{"compound": "Na₂BiIO₆", "space_group": "Fm3̄m", "method": "PBEsol", "remark": "doubtful: the cell is unstable against strain in DFT", "C11 [GPa]": 264.8, "C12 [GPa]": 45.66, "C44 [GPa]": -102.2}
{"compound": "CaMgGe", "space_group": "Pnma", "system": "(100) surface, 14.8 Å film", "method": "PBEsol", "remark": "doubtful", "workfunction [eV]": 2.15}
{"compound": "TaNbWMo", "space_group": "P4mm", "measured": "TaNbWMo (bcc, Im-3m): density = 13.7 g/cm³; TaNbWMo (alloy, Im-3m): Young's modulus = 220 GPa (296 K, static compression test)", "method": "r²SCAN", "modulus of rigidity (G) [GPa]": 80.2, "modulus of elasticity [GPa]": 217, "Poisson's ratio (μ)": 0.35, "ρ_calc [g/cm^3]": 13.8, "bulk modulus [GPa]": 242, "universal anisotropy factor AU": 0.43}
{"compound": "BaCuMg₂Se₄", "space_group": "Cmcm", "method": "r²SCAN", "DOS at EF [per eV per atom]": 0.50}
{"compound": "In₀.₄₃₇₅Al₀.₅₆₂₅P/AlAs₀.₆₂₅P₀.₃₇₅ heterojunction, strained to GaAs (001)", "method": "HSE06+SOC", "VBO (In₀.₄₃₇₅Al₀.₅₆₂₅P − AlAs₀.₆₂₅P₀.₃₇₅) [eV]": -0.129, "computed energy gap of In₀.₄₃₇₅Al₀.₅₆₂₅P [eV]": 2.177, "computed energy gap of AlAs₀.₆₂₅P₀.₃₇₅ [eV]": 1.935}
{"compound": "YMg₄Ga₂", "space_group": "P4₂/mnm", "method": "r²SCAN", "n(Y 4d) per atom summed over filled states": 2.2, "band center ε_4d − EF of occupied Y states [eV]": -1.66, "n(Ga 4s) per atom summed over filled states": 1.5, "band center ε_4s − EF of occupied Ga states [eV]": -6.42, "n(Ga 4p) per atom summed over filled states": 3.5, "band center ε_4p − EF of occupied Ga states [eV]": -2.12}
{"compound": "Sr₂BaIn", "space_group": "P4mm", "system": "constrained to the Sr₂BaAl lattice", "method": "PBEsol", "DOS near EF (about ±0.2 eV) [states/eV per atom]": 0.930, "Fermi velocity averaged over the Fermi surface [10⁵ m/s]": 2.651}
{"compound": "ordered K₀.₈Na₀.₂Cl", "space_group": "R3̄m", "method": "r2SCAN+rVV10", "nearest-neighbour Na–Cl distance [Å]": 2.89, "nearest-neighbour K–Cl distance [Å]": 3.10}
{"compound": "CuAlS₂(101)/LaLuO₃(100)", "method": "r2SCAN+rVV10 with HSE06 band edges", "VBO (CuAlS₂ − LaLuO₃) [eV]": 2.36, "CBO (CuAlS₂ − LaLuO₃) [eV]": -1.06}
{"compound": "B1 magnesium oxide", "system": "gallium–lithium defect pair (GaMg–LiMg)", "method": "r²SCAN", "ΔE relative to the closest pair (lowest found, q = 0, d = 4.21 Å) [eV]": -0.01}
{"compound": "Ba4Hf3O10", "space_group": "I4/mmm", "method": "r²SCAN", "specific heat capacity at 300 K [J/(g K)]": 0.291}
{"compound": "La₂AlN₃", "space_group": "C2/c", "system": "electrons as charge carriers", "method": "r2SCAN+SOC", "thermopower at 900 K for a doping level of 1e+18 cm⁻³ [μV K⁻¹]": -714, "thermopower at 900 K for a doping level of 1e+19 cm⁻³ [μV K⁻¹]": -516, "thermopower at 900 K for a doping level of 1e+20 cm⁻³ [μV K⁻¹]": -320, "thermopower at 900 K for a doping level of 1e+21 cm⁻³ [μV K⁻¹]": -137}
{"compound": "MgZr₃Ru₂", "space_group": "P4/mmm", "system": "Mössbauer signal from 99Ru nuclei", "method": "r²SCAN", "δ(Ru) relative to metallic Ru [mm/s]": -0.01, "Ru quadrupole interaction eQV_zz [mm/s]": -0.20, "EFG tensor eigenvalue Vzz for Ru [×10²¹ V/m²]": -2.64, "electric field gradient asymmetry η at the ruthenium nucleus": 0.00}
{"compound": "Rb2(O2)F2", "space_group": "P21/c", "method": "r²SCAN", "hole effective mass along the c axis [mₑ]": 2.3, "mh* (∥ b) [mₑ]": 2.4}
{"compound": "C₃H₈CaNO₇P", "space_group": "P2₁", "method": "r2SCAN+rVV10", "EFG tensor eigenvalue Vzz for Ca [×10²¹ V/m²]": 1.27, "electric field gradient asymmetry η at the calcium nucleus": 0.74, "Ca quadrupolar coupling constant CQ (absolute value) [MHz]": 1.25, "highest nuclear quadrupole resonance frequency of calcium [MHz]": 0.252, "EFG tensor eigenvalue Vzz for P [×10²¹ V/m²]": 5.28, "electric field gradient asymmetry η at the phosphorus nucleus": 0.15}
{"compound": "Cd₂HgZnS₄", "space_group": "R3m", "system": "uniaxial strain ε = +3% along [11̄00]", "method": "vdW-DF-C09", "E_strain [meV per atom]": 2.928, "uniaxial stress (tension positive) [GPa]": 1.372}
{"compound": "MnVSb2O8", "space_group": "Cmmm", "method": "r2SCAN+SOC", "MAE per unit volume [MJ/m³]": 0.97, "magnetocrystalline anisotropy energy [meV per magnetic atom]": 0.41}
{"compound": "CsScSnI₆", "space_group": "P312", "method": "r2SCAN+rVV10", "V/N [Å3/atom]": 48.7}
{"compound": "CdAlRhO₄", "space_group": "P4₁22", "method": "HSE06", "computed energy band gap [eV]": 3.44}
{"compound": "Ca₃Ni₄Ge₂", "space_group": "C2/m", "method": "r²SCAN", "n(Ni 3d) per atom summed over filled states": 9.0, "band center ε_3d − EF of occupied Ni states [eV]": -1.80, "n(Ge 4s) per atom summed over filled states": 1.6, "band center ε_4s − EF of occupied Ge states [eV]": -9.22, "n(Ge 4p) per atom summed over filled states": 3.7, "band center ε_4p − EF of occupied Ge states [eV]": -3.30}
{"compound": "Cu2GeS3", "space_group": "P31m", "measured": "Cu2GeS3 (Cc): Debye temperature = 254 K (300 K); Cu2GeS3 (high-temperature cubic, F-43m): longitudinal speed of sound = 5.66 km/s (polycrystal, ultrasonic)", "method": "r²SCAN", "remark": "metallic, and in good metals electrons carry most of the heat", "Pugh's ductility index (B/G)": 3.82, "compressional wave velocity [km s⁻¹]": 4.77, "S-wave velocity VS [km s⁻¹]": 2.10, "average sound velocity [km s⁻¹]": 2.37, "ΘD [K]": 267, "lower limit of lattice thermal conductivity [W m-1 K-1]": 0.71}
{"compound": "Cs₂KTiF₆", "space_group": "Immm", "system": "(001) surface plane, terminated by F over 2 Cs, from the bulk band edges", "method": "HSE06", "surface electron affinity (EA) [eV]": 0.04}
{"compound": "Fr₂PdF₅", "space_group": "P4/mmm", "method": "r²SCAN", "valence-band separation Ev1 − Ev2 within the VBM spin channel [eV]": 0.94}
{"compound": "InHfS₂", "space_group": "R3m", "method": "r²SCAN", "partial DOS of In 5s states at EF per eV and In atom": 0.090, "partial DOS of In 5p states at EF per eV and In atom": 0.54, "partial DOS of Hf 5d states at EF per eV and Hf atom": 0.73, "partial DOS of S 3p states at EF per eV and S atom": 0.10}